At the DFT (r2SCAN) level, Zr2Ni14Si3 (R-3m) shows a first-neighbor distance r(Ni–Si) of 2.31 Å, a NN Ni–Ni separation of 2.38 Å and a first-neighbor distance r(Zr–Ni) of 2.83 Å.

According to DFT (r2SCAN), Li22Cu4O13 (C2/m) has a net magnetic moment μ of 0.00 Bohr magnetons per atom.

At the DFT (r2SCAN) level, ZnAg$_{2}$Ba$_{3}$ (Pnma) shows a product of resistivity and electron mean free path along the least favourable axis of 50.4 ×10⁻¹⁶ Ω m².

According to DFT (r2SCAN), Ru$_{4}$FeMnTi$_{2}$ (I4/mmm) has an E$_{form}$ of -0.44 eV per atom.

According to r2SCAN+U+rVV10 and HSE06, Ta$_{2}$FeF$_{12}$ (P$\bar{1}$) has an ε$_{∞}$ of 2.25, an ionic permittivity of 3.35, a RI of 1.50, a refractive index anisotropy (Δn) of 0.008, a normal-incidence reflectivity from ε$_{∞}$ of 0.040 and a clamped-ion polarisability of 14.1 Å³ per formula unit.

At the r2SCAN+rVV10 level, Cs2TiBr4Cl2 (C2/m) shows an electron DOS mass m$_{de}$ of 5.4 mₑ, a N$_{c}$ at 300 K of 3.1e+20 cm^-3, a CB1–CB2 separation of 0.03 eV, a hole effective mass m$_{p}$* of 2.4 mₑ, a hole DOS effective mass of 6.1 mₑ and an effective valence band density of states (300 K) of 3.8e+20 cm^-3.

At the DFT (r2SCAN) level, Cu$_{5}$Se$_{2}$S$_{2}$ (Cm) shows a first-neighbor distance r(Cu–S) of 2.20 Å and a first-neighbor distance r(Cu–Se) of 2.38 Å.

According to DFT (r2SCAN), Sn$_{2}$Zn$_{2}$Y (P4/nmm) (remark: without LO-TO splitting) has a highest optical phonon frequency at Γ of 228 cm-1.

According to hybrid DFT (HSE06), He (Fm-3m) (remark: HSE06's gap comes out well under the semilocal one, so its electrons may have settled in another state) has a calculated minimum direct band gap of 17.34 eV and a calculated band gap with SOC of 17.31 eV.

According to r2SCAN+rVV10, Fm-3m TiN(100) on Immm CsS(010) (remark: this method failed a lab check: work of separation) has a work of separation per unit area of 0.441 J m⁻².

At the hybrid DFT (HSE06) level, Si substituting for As in Sc4AsSe3 (I4/mmm) (1 in 4) (remark: doubtful: it includes the strain energy of another functional's geometry) shows a substitution energy of 1.16 eV.

According to r2SCAN+rVV10, LaPb$_{2}$KBr$_{8}$ (P2/m) has a conduction-band effective mass of 0.81 mₑ.

At the r2SCAN+rVV10 level, SnInSmBr$_{6}$ (P312) shows an electron DOS mass m$_{de}$ of 6.3 mₑ, a N$_{c}$ at 300 K of 4e+20 cm^-3, a CB1–CB2 separation of 0.00 eV, a hole effective mass m$_{p}$* of 1.2 mₑ, a hole DOS effective mass of 1.4 mₑ and an effective valence band density of states (300 K) of 4.1e+19 cm^-3.

According to DFT (r2SCAN), O 1s in UScBiO$_{6}$ (P$\bar{3}$1c) (reference: IrO2, in space group 136) has a binding energy relative to the valence band maximum of 528.21 eV, a core-level shift (CLS) of -1.79 eV, a core-level binding energy shift due to initial-state effects of -2.71 eV and a final-state relaxation component of ΔBE of 0.93 eV.

At the OFR2 level, substitutional Cu on the Ru site (site 3 of 3) in CoRu$_{3}$Ca$_{2}$B$_{4}$ (P$\bar{4}$m2) (1 in 12) (remark: doubtful: it includes the strain energy of another functional's geometry) shows a substitution energy of 0.21 eV.

At the r2SCAN with HSE06 band edges level, C on As's site in MgSiAsP (I212121) (in the growth that favours it most) (remark: further charges may be stable) shows a defect formation energy ΔH$_{D}$,q (q = -1, E$_{F}$ = E$_{V}$) of 3.18 eV.

According to DFT (r2SCAN), HfAg$_{2}$Si$_{3}$O$_{9}$ (P6$_{3}$/m) (remark: no self-trapped carrier was found) has an electron self-trapping energy of 0.00 eV.

According to PBE0, a Si vacancy paired with substitutional P on the Si site in β-trisilicon tetranitride (remark: P_Si–v_Si(-5) may not be converged; P_Si–v_Si can rearrange into a lower defect; v_Si(-4) may not be converged; v_Si can rearrange into a lower defect) has an association energy for ($\mathrm{P_{Si}}$-$\mathrm{V_{Si}}$)′′′′′ from $\mathrm{P_{Si}}$′ + $\mathrm{V_{Si}}$′′′′ (> 0 is attractive) of -0.47 eV.

At the RPBE level, the (1 1 0) Bi$_{2}$In$_{5}$Te surface (I4/mcm) (remark: on (110), nearest to In) shows an E$_{a}$(CO$_{2}$(g) dissociative adsorption, RPBE) of 2.065 eV and an E$_{TS}$ for CO$_{2}$ dissociation in RPBE of 2.07 eV.

According to r2SCAN with spin–orbit coupling, Bi$_{2}$Ge$_{3}$S$_{6}$ (R3m) (remark: The undoped crystal's own electrons and holes change the coefficient by 10 μV/K or more up to 10²¹ per cm³ at 300 K, up to 10²¹ at 600 K and up to 10²¹ at 900 K, and the second set's often at heavier doping and lower temperature too. Those values, of which some even have their sign reversed, hang on the overlap, and on giving electrons and holes the same relaxation time. r2SCAN can close a real gap. HSE06 gives these bands no gap) has an intrinsic charge-carrier density (n$_{i}$, 300 K) of 6.3e+20 cm^-3, an intrinsic charge-carrier density (n$_{i}$, 600 K) of 6.6e+20 cm^-3 and an intrinsic charge-carrier density (n$_{i}$, 900 K) of 7.1e+20 cm^-3.

At the DFT (r2SCAN) level, Ga$_{8}$Rh$_{3}$Sr$_{3}$ (Immm) shows an imaginary part of the dielectric constant due to interband transitions at 3 eV of 13 and an imaginary part of the dielectric constant due to interband transitions at 5 eV of 7.2.

According to DFT (r2SCAN), Sc$_{4}$C$_{2}$Sb (Cmcm) has an E$_{form}$ of -0.79 eV per atom.

At the r2SCAN+D3(BJ) level, La$_{2}$AsN (P4/mmm) (+2.4% uniaxial strain along [110], other dimensions held) shows a strain-induced change in total energy of 7.418 meV atom⁻¹ and a longitudinal stress in uniaxial tension (+) or compression (−) of 3.965 GPa.

According to DFT (r2SCAN), cadmium tetraphosphide (P2$_{1}$/c) has a single-crystal elastic constant C44 of 42.3 GPa, a single-crystal elastic constant C55 of 20.4 GPa, a single-crystal elastic constant C66 of 41.7 GPa, a single-crystal elastic constant C15 of 2.9 GPa, a single-crystal elastic constant C25 of 1.9 GPa and a single-crystal elastic constant C35 of -7.2 GPa.

According to DFT (r2SCAN), a (001) thin film of dilead trioxide (about 9 Å thick, with Si for the outermost Pb) has a valence band maximum below the vacuum level of 5.93 eV.

At the DFT (r2SCAN) level, CaZnAsO$_{4}$F (C2/c) (remark: has imaginary modes; without LO-TO splitting) shows a highest optical phonon frequency at Γ of 848 cm-1.

According to DFT (PBEsol), Ga$_{3}$AgAsPSe$_{2}$ (P1) (remark: doubtful: the gap is so narrow that the bands may be inverted) has a conduction-band effective mass of 0.04 mₑ.

At the strained cells' stresses (r2SCAN) level, Cs2NaBiCl6 (Fm-3m) shows a longitudinal modulus used as AMSET input of 36 GPa.

According to DFT (r2SCAN), SnPt$_{3}$Ba$_{2}$O$_{12}$ (Cm) has a 5p-projected electron count per Sn site in the occupied bands of 0.9, a centre of gravity of the occupied Sn 5p states with respect to the Fermi energy of -4.11 eV, a 2p-projected electron count per O site in the occupied bands of 4.9 and a centre of gravity of the occupied O 2p states with respect to the Fermi energy of -2.92 eV.

According to DFT (r2SCAN), Ca2Ni15Cu2 (R-3m) has a volume per atom of 12.4 Å³/atom.

At the RPA+ on HSE06's orbitals level, $\mathrm{Pt_{i}}$ diffusion in zinc blende ZnS (net charge 0) (remark: this method missed its lab check) shows an E$_{m}$ (3D) of 1.05 eV.

According to r2SCAN+rVV10, C12H20N2O6 (P-1) has a volume per atom of 8.0 Å³/atom. Measurements on it find a volume of 8.61 Å³/atom (120 K, diffraction).